Compound	Symmetry	Case	Functional	Remark	Result	expt.
intermetallic Hf3Fe2Cu (110) surface	P4/mmm	6.6 Å thick layer	DFT-r2SCAN	-	density of states N(E) averaged over approximately E_F ± 0.2 eV 0.823 states/eV per atom	-
CrNbC2 (chromium niobium carbide)	Pmm2	-	DFT (LDA)	-	density of states N(E) averaged over approximately E_F ± 0.2 eV 0.767 states/eV per atom; average v_F 2.730 10⁵ m/s	-
W2MoGeC4	P3m1	biaxially strained by -1% in the (11-20) plane	DFT-r2SCAN	-	density of states N(E) averaged over approximately E_F ± 0.2 eV 0.491 states/eV per atom; strain energy per atom 2.698 meV atom⁻¹; average of the two in-plane principal stresses (tension taken as positive) -3.602 GPa	-
GaSnSe3 (gallium tin selenide)	P-31m	+1.5% equibiaxial strain in (0001), other strain components zero	rVV10	-	density of states N(E) averaged over approximately E_F ± 0.2 eV 0.126 states/eV per atom; strain energy per atom 4.438 meV atom⁻¹; average of the two in-plane principal stresses (tension taken as positive) 1.669 GPa	-
intermetallic FeRhPt4	Amm2	-	vdW-DF-C09	-	density of states N(E) averaged over approximately E_F ± 0.2 eV 1.229 states/eV per atom; spin polarization around the Fermi energy 16.83 %; largest atomic spin magnetic moment 3.178 Bohr magnetons	-
Pd4SnSb	P4mm	-	OFR2	-	density of states N(E) averaged over approximately E_F ± 0.2 eV 0.469 states/eV per atom	-
TiAs	P63/mmc	+4.5% uniaxial strain along [11-20], other dimensions held	DFT-HSE06	-	density of states N(E) averaged over approximately E_F ± 0.2 eV 0.340 states/eV per atom; strain energy per atom 19.87 meV atom⁻¹; uniaxial stress (+ tensile, − compressive) 8.372 GPa	-
WNbC2 (tungsten niobium carbide)	R3m	-	DFT-r2SCAN	-	density of states N(E) averaged over approximately E_F ± 0.2 eV 0.348 states/eV per atom; average v_F 5.112 10⁵ m/s	-
UAgSb2 (uranium silver antimonide)	P4/nmm	-	PBEsol+SOC	-	density of states N(E) averaged over approximately E_F ± 0.2 eV 1.574 states/eV per atom; largest atomic spin magnetic moment 1.898 Bohr magnetons; maximum magnitude of the site-projected orbital moment 2.733 Bohr magnetons	-
Zn2NiSi (zinc nickel silicide)	P63/mmc	-	DFT (LDA)	-	density of states N(E) averaged over approximately E_F ± 0.2 eV 0.277 states/eV per atom	-
intermetallic LaPdAg2	R3m	same cell size and shape as LaPdCu2	optB88-vdW	-	density of states N(E) averaged over approximately E_F ± 0.2 eV 0.437 states/eV per atom; average v_F 5.329 10⁵ m/s	-
intermetallic CrCo4Ga3	P4/mmm	pressurized to 16 GPa	DFT-PBEsol	-	density of states N(E) averaged over approximately E_F ± 0.2 eV 0.643 states/eV per atom; spin polarization around the Fermi energy 62.94 %; largest atomic spin magnetic moment 1.446 Bohr magnetons; magnetocrystalline anisotropy energy (MAE, easy axis positive) 0.038 meV atom⁻¹; uniaxial magnetocrystalline anisotropy constant K_u (positive for easy axis) 0.566 MJ/m³; local orbital moment on the most magnetic species 0.003 Bohr magnetons	-
Co2FeSi	Fm-3m	-2.4% uniaxial strain along [001]	HSEsol	-	density of states N(E) averaged over approximately E_F ± 0.2 eV 0.112 states/eV per atom; spin polarization around the Fermi energy 100 %; largest atomic spin magnetic moment 3.286 Bohr magnetons; strain energy per atom 5.871 meV atom⁻¹; uniaxial stress (+ tensile, − compressive) -6.903 GPa	unstrained Co2FeSi (L2_1 full Heusler, Fm-3m): ordered moment 2.6 μB (for Fe, 300 K, XMCD at L2)
Mn2FeSi (manganese iron silicide)	I4/mmm	-	PBEsol+SOC	doubtful	density of states N(E) averaged over approximately E_F ± 0.2 eV 0.857 states/eV per atom; largest atomic spin magnetic moment 2.356 Bohr magnetons; maximum magnitude of the site-projected orbital moment 0.014 Bohr magnetons	-
NbWSe2Te2	P3m1	-	r2SCAN+rVV10	-	density of states N(E) averaged over approximately E_F ± 0.2 eV 0.526 states/eV per atom	-
AuCu2GaS4 (gold copper gallium sulfide)	I-42m	biaxially strained by -1% in the (001) plane	AM05	-	density of states N(E) averaged over approximately E_F ± 0.2 eV 0.640 states/eV per atom	-
intermetallic CoPd5	R32	pressurized to 12 GPa	MS-PBEl	-	density of states N(E) averaged over approximately E_F ± 0.2 eV 1.173 states/eV per atom; spin polarization around the Fermi energy -70.83 %; largest atomic spin magnetic moment 2.299 Bohr magnetons	-
isoferroplatinum (FePt3)	-	biaxially strained by -0.8% in the (001) plane	DFT (LDA)	not the ground state	density of states N(E) averaged over approximately E_F ± 0.2 eV 1.285 states/eV per atom; average v_F 3.022 10⁵ m/s; spin polarization around the Fermi energy -41.44 %; largest atomic spin magnetic moment 2.969 Bohr magnetons; magnetocrystalline anisotropy energy (MAE, easy axis positive) 0.099 meV atom⁻¹; uniaxial magnetocrystalline anisotropy constant K_u (positive for easy axis) 1.141 MJ/m³	FePt3 (chemically disordered, Fm-3m): magnetic anisotropy constant 0.006 MJ/m³ (film, uniaxial Ku, disordered by ion irradiation); unstrained FePt3 (Cu3Au type, Pm-3m): ordered moment 3.3 μB (for Fe, 0 K, saturation moment)
SrMgAl4	F-43m	-	DFT-r2SCAN	-	density of states N(E) averaged over approximately E_F ± 0.2 eV 0.422 states/eV per atom	-
intermetallic Ni2CuMg3	P-3m1	-	mBEEF	-	density of states N(E) averaged over approximately E_F ± 0.2 eV 0.470 states/eV per atom	-
BaGaSiF	P4/nmm	-	DFT-HSE06	-	density of states N(E) averaged over approximately E_F ± 0.2 eV 0.082 states/eV per atom	-
Y2Ta2C3 (yttrium tantalum carbide)	C2/m	(001) surface plane, 10.9 Å thick layer	DFT (LDA)	-	density of states N(E) averaged over approximately E_F ± 0.2 eV 0.506 states/eV per atom	-
intermetallic Ta4W5	I4/mmm	-	HISS	-	density of states N(E) averaged over approximately E_F ± 0.2 eV 0.547 states/eV per atom	-
Sn2GeSi	Pmm2	biaxially strained by +0.75% in the (001) plane	DFT (LDA)	-	density of states N(E) averaged over approximately E_F ± 0.2 eV 0.041 states/eV per atom; strain energy per atom 0.976 meV atom⁻¹; average of the two in-plane principal stresses (tension taken as positive) 0.768 GPa	-